First-principles data

NpCsSbO₆ (space group Imma, orthorhombic); r²SCAN+U; principal EFG component V_zz at the Cs site: 1.62 ×10²¹ V/m²; EFG asymmetry (Cs): 0.36; modulus of the cesium nuclear quadrupole coupling e²Qq/h: 0.135 MHz; highest nuclear quadrupole resonance frequency of cesium: 0.028 MHz; principal EFG component V_zz at the Sb site: -5.73 ×10²¹ V/m²; EFG asymmetry (Sb): 0.08
Zr₂Na₃ClO₆ (space group Cm, monoclinic), start: r²SCAN; G0W0@r²SCAN; minimum direct gap from r²SCAN-based G₀W₀: 5.66 eV; minimum direct gap minus fundamental gap from G0W0 on top of r2SCAN: 0.04 eV
La₆Sb₄O₁₂Se₃ (space group Fd3̄m, cubic); r²SCAN; bulk modulus B: 89 GPa
non-crystalline Zr₁₇.₂Ti₁₃.₈Ba₃.₄O₆₅.₅; r²SCAN+rVV10 (remark: a learned potential made the glass); electronic dielectric constant: 4.69; ε_static: 24.6
Mn₁₂Dy (space group I4̄m2, tetragonal); r²SCAN; ratio of absorption cross-section to particle volume for a small sphere suspended in water at wavelengths of 400 to 700 nm: 14 μm²/μm³; ratio of absorption cross-section to particle volume for a small sphere suspended in water at wavelengths of 700 to 1350 nm: 4.7 μm²/μm³
BaCs₄I₅ (space group R3̄m, rhombohedral); r²SCAN; ω_p,a: 1.88 eV; ω_p,b: 1.88 eV; Drude plasma frequency for E ∥ c: 0.13 eV
AlMn₂B₂ MAB phase; v2-sregTM; calculated E_g: 0.00 eV [measured: band gap 0 eV (metallic, no gap)]
Ga₂Se₂S (space group Cc, monoclinic); r²SCAN; conduction-band Fröhlich electron–phonon coupling constant: 0.653; polaron binding energy E_pol (electron): 18 meV; electron polaron effective mass: 0.25 m_0; dimensionless Fröhlich hole–phonon coupling constant: 1.57; hole polaron stabilization energy: 44 meV; polaron-renormalized hole effective mass: 1.7 m_0